We ran MS-PBEl on Pt(Cu) (9-fold site) in trigonal Zr3Cu4Ge2 (P31m) (1 out of 12) and found that its substitution energy is -1.19 eV.

We ran r2SCAN on triclinic MgGe2O5 (P-1) and found that its elastic constant (C11) is 305 GPa, its elastic constant (C12) is 104 GPa, its elastic constant (C13) is 91.5 GPa, its elastic constant (C22) is 271 GPa, its elastic constant (C23) is 113 GPa and its elastic constant (C33) is 329 GPa.

We ran r2SCAN on LaAgAl2 (Cmcm) and found that its width of hyperbolic range is 0.00 eV and its mean interband ε2 from 800 to 2500 nm is 24.

We ran r2SCAN on monoclinic Pd5Te7 (C2/m) and found that its reflectance (450 nm) is 63 %, its reflectance (550 nm) is 67 %, its reflectance (633 nm) is 70 % and its reflectance (650 nm) is 70 %.

When the CaHf0.75Ge0.25O3/Sr0.5Pb0.5TiO3 heterojunction (substrate: GdScO3(001)) is calculated with a dielectric-dependent hybrid+SOC, the hole barrier from the first layer into the second is -1.430 eV, the calculated first layer's gap is 6.420 eV and the calculated second layer's gap is 2.601 eV.

When C5H11ClN4O (P21) is calculated with r2SCAN+rVV10, the mean Bader basin volume (C) is 7.4 Å³, the mean Bader basin volume (H) is 4.9 Å³, the mean Bader basin volume (O) is 16.0 Å³, the mean Bader basin volume (N) is 13.1 Å³ and the mean Bader basin volume (Cl) is 33.4 Å³.

We ran r2SCAN on orthorhombic MgCd2S2Se (Imm2) and found that its volume is 25.6 Å³/atom.

When monoclinic BaEr2Si3O10 (P2_1/m) is calculated with r2SCAN (remark: 4f levels left out), the energy above hull is 0.0 meV/atom and the density is 5.57 g/cm³.

When monoclinic Bi4As3Se (Pm) is calculated with the Boltzmann equation for a metal (r2SCAN, scaled by Ziman's formula, with PBEsol's spin-orbit correction), the phonon-limited resistivity at 77 K by Ziman's formula is 26.60 μΩ cm.

When monoclinic Na3Li2SbO5 (C2/m) is calculated with r2SCAN, the electron mass (at 8° from c) is 0.40 m_e, the electron mass (along b) is 0.43 m_e and the electron mass (at 8° from the normal to the bc plane) is 0.48 m_e.

We ran r2SCAN on Ca2Ag2IrO6 (C2/m) and found that its formation energy is -1.50 eV/atom.

We ran r2SCAN on orthorhombic LaMgGe (Pnma) and found that its magnetisation is 0.12 T and its spin polarisation at Fermi level is -12 %.

When tetragonal Ba2Mn2OSe2F2 (I4/mmm) is calculated with a test of r2SCAN's magnetic order (no splitting calculated), the mean altermagnetic splitting in HSE06 is 0.000 eV.

We ran HSE06 on trigonal Eu2H3Br (P-3m1) and found that its calculated widest gap near the Fermi level is 1.016 eV, its calculated gap between filled and empty levels is 1.016 eV and its largest spin moment on one atom is 6.706 μB.

When monoclinic ZnGe2Br6 (C2/c) is calculated with r2SCAN+rVV10, the distance to the next valence band is 0.10 eV.

When Ba2TmNbO6 (Fm-3m) is calculated with HSE06 with independent particles, at long wavelengths, the long-wave birefringence by independent particles on HSE06's bands is 0.000 and the long-wave refractive index by independent particles on HSE06's bands is 2.02.

When monoclinic HfNb2S9 (P2_1/m) (NM calculation) is calculated with vdW-DF-cx, the formation energy is -1.02 eV/atom.

We ran r2SCAN on monoclinic PbCm2Si2S8 (Cc) and found that its mean Bader charge (Pb) is 1.18 e, its mean Bader charge (Cm) is 1.93 e, its mean Bader charge (Si) is 2.71 e and its mean Bader charge (S) is -1.31 e.

In the lab, unstrained BN (hexagonal, AA' stacking, P63/mmc) shows a highest zone-centre phonon of 1366 cm⁻¹ (Raman spectroscopy). We ran LDA on orthorhombic BN (Fmm2) ([001], [100] shear strain component = +2.25%) (remark: without LO-TO splitting) and found that its highest zone-center phonon is 1392 cm-1.

When electron transport in orthorhombic Au2O3 (Fdd2) is calculated with HSE06+SOC, the Seebeck coefficient at 900 K (doping 1e+18 per cm³) is -732 μV/K, the Seebeck coefficient at 900 K (doping 1e+19 per cm³) is -534 μV/K, the Seebeck coefficient at 900 K (doping 1e+20 per cm³) is -338 μV/K and the Seebeck coefficient at 900 K (doping 1e+21 per cm³) is -155 μV/K.

Experiment gives ZnSiO3 (C2/c) a volume of 11.05 Å³/atom (diffraction). We ran r2SCANh on rhombohedral ZnSiO3 (R3c) and found that its volume is 8.3 Å³/atom.

We ran r2SCAN with HSE06 band edges on Li(Ca) in ekanite (Ca2ThSi8O20) (remark: further charges may be stable) and found that its emission width at 300 K (electron capture at charge 0) is 0.88 eV.

We ran HSE06+SOC on the SiGe (Ge fraction 0.84375)/SiSn (Sn fraction 0.09375) heterojunction (substrate: Ge(110)) and found that its electron barrier from the first layer into the second is -0.319 eV, its hole barrier from the first layer into the second is 0.325 eV, its calculated first layer's gap is 0.785 eV and its calculated second layer's gap is 0.791 eV.

We ran r2SCAN on orthorhombic Al2SnO4 (Ama2) and found that its electronic permittivity is 3.46, its ionic permittivity is 7.23, its refractive index is 1.86, its birefringence is 0.097, its reflectance below the gap is 0.091 and its electronic polarisability is 10.6 Å³ per formula unit.